Simulation summary

B2 IrAl [Pm-3m], at 4 GPa | DFT (r2SCAN) | resistivity ρ at 300 K: 3.1 μΩ cm
YRh2Zn3 [#28] | DFT (r2SCAN) | density: 8.23 g/cm³ | energy above the convex hull of competing phases: 19 meV per atom | atomisation energy per atom: 3.81 eV per atom | total density of states (TDOS) at E_F: 0.43 per eV per atom
LiIn3Br6 [Fm-3m] | r2SCAN+rVV10 | average volume per atom: 29.5 Å^3/atom
Mg3NF3 [#221] | a hybrid's calculation of manganese's light (HSE06 ΔSCF on r2SCAN+U's structure, scaled to measurement) | photon energy of Mn(II) emission: 1.83 eV
Sb(AsF6)F2 [P1] | hybrid DFT (HSE06) | calculated direct gap E_g^dir: 6.37 eV
Sb2STe2, two-dimensional crystal | PBE0@PBE | calculated minimum direct band gap: 2.054 eV
LiRhBi [#216] | DFT (r2SCAN) | ΔE_f: -0.25 eV per atom
NiCuAl3 [#156] | DFT-PBE | D(E) averaged from about 0.2 eV below to about 0.2 eV above E_F: 0.203 states/eV per atom
Cs2OsO4 [#14] | DFT (r2SCAN) | density: 5.32 g/cm³ | atomisation energy per atom: 4.50 eV per atom
Ca3MoO6 [#14] | hybrid DFT (HSE06) | average volume per atom: 12.8 Å^3/atom
Cs2Te [Pnma] | r2SCAN+rVV10 | Fröhlich polaron coupling constant α_e of conduction-band electrons: 2.45 | E_b of the large electron polaron: 29.5 meV | average energy of the polar LO modes: 12 meV | static dielectric constant used in the polaron calculation: 8.8
Ba2LaAsO6 [#225] | DFT (r2SCAN) | ε_∞: 4.20 | min. optical phonon freq. (Γ point): 68 1/cm | ω_max(Γ) with LO–TO splitting: 737 1/cm | average polar-mode frequency ⟨ω⟩: 149 1/cm
Rb2VO3F [Cm] | hybrid DFT (HSE06) | calculated E_g: 4.51 eV
hexagonal ReB2 [P63/mmc], +1% uniaxial strain along [0001] | DFT-PBEsol | phonon-induced electrical resistivity parallel to the basal plane at 300 K: 12.52 μΩ cm | phonon-induced electrical resistivity in the c direction at 300 K: 2.956 μΩ cm | λ_e-ph: 0.226 | electron MFP at 300 K: 17.32 nm
GeSO3F4 [C2] | DFT (r2SCAN) | calculated E_g: 5.26 eV
ordered BiI0.5Cl0.5 [#12], temperature: 600, bands: hse06, doping: 20 | Boltzmann transport in two models of scattering (r2SCAN's bands fitted to HSE06's, with spin-orbit coupling) | two-signed Seebeck coefficient S (T = 600 K): 0 μV K⁻¹